Calculated properties

With r2SCAN, we obtain for SrSiN2 in P21/c a calculated direct band gap of 3.54 eV. In the lab, SrSiN2 (P21/c) shows an optical gap of 4.2 eV (roughly, at an unstated temperature).